At the DFT-r2SCAN level, YTaB₄ (yttrium tantalum boride) (No. 191) shows a median phonon energy weighted by contribution to the resistivity at 77 K of 20 meV. At the a learned potential level, amorphous germanium-antimony-selenium-sulfur (33 at.% Ge, 13 at.% Sb, 11.9 at.% Se and 42.1 at.% S) shows a mass density of 3.875 g/cm3, a number density of 37.223 atoms/nm³ and a ⟨r⟩ of 2.802. At the GLLB-SC level, Sr₆N₂BiSb (No. 225) shows an electron effective mass m* of 0.25 m0. At the DFT-PBEsol level, Cr₂PdTe₆ (chromium palladium telluride) (No. 162) (under 8 GPa pressure) shows a magnetization M of 0.54 Bohr magnetons per atom. At the SevenNet-0 (machine-learned potential) level, Cu2Sb-type MnAlGe (No. 129) (uniaxially strained by +2% along [001], zero transverse strain) shows a min. optical phonon freq. at Γ (imag. as negative) of 86.72 cm⁻¹. At the DFT-r2SCAN level, the Fe-Be compound Fe₂Be₁₇ (No. 166) shows a formation enthalpy of -0.06 eV/atom. According to DFT-r2SCAN, ordered Zr₁.₅Ti₀.₅Rh (No. 123) has a partial DOS of Zr 4d states at E_F per eV and Zr atom of 0.74, a partial DOS of Ti 3d states at E_F per eV and Ti atom of 0.72 and a partial DOS of Rh 4d states at E_F per eV and Rh atom of 0.39. At the DFT-r2SCAN level, the La-Y-Pd compound LaY₄Pd₅ (No. 123) shows a resistivity–mean free path product along the worst axis of 20.2 ×10⁻¹⁶ Ω m². At the DFT-r2SCAN level, Li₃Ba₂TaN₄ (lithium barium tantalum nitride) (No. 15) shows a hull distance of 0.0 meV atom⁻¹, a cohesive energy E_c of 4.62 eV/atom, a ρ of 5.73 g/cm3 and a formation energy per atom including spin-orbit coupling of -1.033 eV/atom. According to DFT-r2SCAN, Sc₅Te (scandium telluride) (No. 123) has a partial DOS of Sc 3d states at E_F per eV and Sc atom of 0.95, a partial DOS of Te 5s states at E_F per eV and Te atom of 0.006 and a partial DOS of Te 5p states at E_F per eV and Te atom of 0.045. According to DFT-r2SCAN, the (10-10) surface of ScMnGe (P-62m) (ending in Sc over Ge) has a vacuum work function of 3.50 eV. According to r²SCAN+D3(BJ), a sheet of TaPt2SSe5 (Cm) (2 layers) (remark: doubtful) has a vacuum work function of 4.47 eV. According to DFT-r2SCAN, the Ca-Ni-Ir-Sn compound Ca₂NiIr₃Sn₄ (No. 115) has a μ_Ni of 0.36 Bohr magnetons. According to a Pourbaix diagram (r²SCAN, with tabulated energies of ions and oxides), fluorapatite (Ca₅(PO₄)₃F) (pH: 7) has a ΔG_pbx (pH 7, 1.23 V) of 0.05 eV/atom, an atomic fraction lost to dissolution or gas evolution at pH 7 and 1.23 V (excluding O and H) of 100 % and a volume ratio of oxygen-containing solid products to the parent phase at pH 7 and 1.23 V of 0.0. At the DFT-r2SCAN level, Y2MgIr2 (Immm) shows a formation enthalpy of -0.80 eV/atom. According to r²SCAN + SOC, Mg₂AuGaSe₄ (magnesium gold gallium selenide) (No. 121) (remark: The undoped crystal's own electrons and holes change the coefficient by 10 μV/K or more up to 10¹⁸ per cm³ at 900 K, and the second set's often at heavier doping and lower temperature too. Those values hang on the gap, and on giving electrons and holes the same relaxation time. r2SCAN usually makes a gap too narrow. HSE06 gives these bands a gap of 1.85 eV) has an intrinsic Seebeck coefficient at 900 K of -633 uV/K. At the DFT-r2SCAN level, Sr₂LaIrO₆ (strontium lanthanum iridium oxide) (No. 14) shows a Sr-site V_zz of -4.71 ×10²¹ V/m², an EFG asymmetry parameter η at the Sr site of 0.19, a magnitude of the Sr quadrupole coupling constant of 34.7 MHz, a max. NQR freq. (Sr) of 5.77 MHz, a La-site V_zz of 2.67 ×10²¹ V/m² and an EFG asymmetry parameter η at the La site of 0.48. At the DFT-r2SCAN level, Ti₉In₃O₂ (titanium indium oxide) (No. 5) shows a per-atom electron population of the occupied Ti(3d) states of 2.9, a normalized first moment of the occupied Ti 3d projected density of states about E_F of -1.40 eV, a per-atom electron population of the occupied In(5s) states of 1.2, a normalized first moment of the occupied In 5s projected density of states about E_F of -6.62 eV, a per-atom electron population of the occupied In(5p) states of 2.7 and a normalized first moment of the occupied In 5p projected density of states about E_F of -2.60 eV. At the DFT-r2SCAN level, SrCaLaNbO₆ (No. 7) shows a B_0 of 136 GPa. According to r²SCAN + SOC, AuAsTe (Pca21) (remark: The undoped crystal's own electrons and holes change the coefficient by 10 μV/K or more up to 10¹⁸ per cm³ at 600 K and up to 10¹⁹ at 900 K, and the second set's often at heavier doping and lower temperature too. Those values, of which some even have their sign reversed, hang on the gap, and on giving electrons and holes the same relaxation time. r2SCAN usually makes a gap too narrow. HSE06 gives these bands a gap of 0.72 eV) has an intrinsic σ/τ along the a axis at 300 K of 0.00015 ×10¹⁸ per Ω m s, an intrinsic σ/τ along the a axis at 600 K of 0.064 ×10¹⁸ per Ω m s, an intrinsic σ/τ along the a axis at 900 K of 0.64 ×10¹⁸ per Ω m s, an intrinsic b-axis conductivity normalised by the relaxation time τ at 300 K of 0.00016 ×10¹⁸ per Ω m s, an intrinsic b-axis conductivity normalised by the relaxation time τ at 600 K of 0.063 ×10¹⁸ per Ω m s and an intrinsic b-axis conductivity normalised by the relaxation time τ at 900 K of 0.60 ×10¹⁸ per Ω m s. According to r²SCAN+U, CuCoO₂ (copper cobalt oxide) (No. 12) has a ferromagnetic stabilization energy relative to the lowest competing magnetic order of -87 meV per magnetic atom. At the DFT-r2SCAN level, ordered ZnSe₀.₂S₀.₈ (No. 156) (evaluated at temperature T = 300 K) shows a lattice heat conductivity of 19 W/m·K, a κ_L (isotopically pure) of 20 W/m·K, a lattice thermal conductivity κ_L for 100 nm grains of 6.4 W/m·K, a lattice component of thermal diffusivity of 10 mm²/s, a volumetric heat capacity at constant volume of 1.87 MJ/(m³ K) and a mode-heat-capacity-weighted average anharmonic linewidth as a percentage of frequency of 1.8. At the DFT-r2SCAN level, BaCu₈P₄ (barium copper phosphide) (No. 87) shows an atomic volume of 15.2 Å3/atom. As measured, it has a volume of 15.49 Å³/atom (diffraction). At the r²SCAN + SOC level, conduction-band electrons in KMg(NH)(NH₂) (No. 62) shows a Seebeck coefficient (1e+18 cm⁻³ doping, 900 K) of -528 uV/K, a Seebeck coefficient (1e+19 cm⁻³ doping, 900 K) of -332 uV/K and a Seebeck coefficient (1e+20 cm⁻³ doping, 900 K) of -152 uV/K. At the DFT-HSE06 level, chalcopyrite AgGaTe₂ (shear strain of +2.4% between the [100] and [001] directions) (remark: without LO-TO splitting) shows an ω_max(Γ) of 205 cm⁻¹. According to DFT-HSE06, Cs₂ScI₅ (cesium scandium iodide) (No. 107) has a calculated direct band gap of 3.67 eV, a calculated band gap including spin-orbit coupling of 3.39 eV and a calculated direct band gap with SOC of 3.39 eV. At the r²SCAN+rVV10 level, DyErO₂Br₂ (No. 99) (remark: 4f levels left out) shows a hull distance of 1 meV atom⁻¹ and a ρ of 7.30 g/cm3. According to DFT-r2SCAN, Fe3Co4Al (P4/mmm) has a net magnetization of 1.90 T and a spin polarization at the Fermi level of 74 %. At the r²SCAN+rVV10 level, Sr₂ZnP₂ (strontium zinc phosphide) (No. 72) (evaluated at temperature T = 600 K) shows a median phonon MFP for thermal transport of 19 nm, a thermal-conductivity-weighted median phonon group velocity of 2.5 km s⁻¹ and a thermal-conductivity-weighted median phonon lifetime of 6.4 ps. According to DFT-r2SCAN, the La-Zr-Ir compound La₃Zr₇Ir₄ (No. 12) has a per-atom electron population of the occupied Ir(5d) states of 7.9 and a normalized first moment of the occupied Ir 5d projected density of states about E_F of -3.08 eV. At the DFT-HSE06 level, Ti3MgC (Pm-3m) shows a density of electronic states g(E) within roughly 0.2 eV on either side of the Fermi level of 0.395 states/eV per atom. According to r²SCAN+U, the (10-10) face of Al₄Cr₂O₉ (aluminum chromium oxide) (No. 165) (O-terminated, with Al₂O₂ beneath) has an E_surf of 2.24 J m⁻².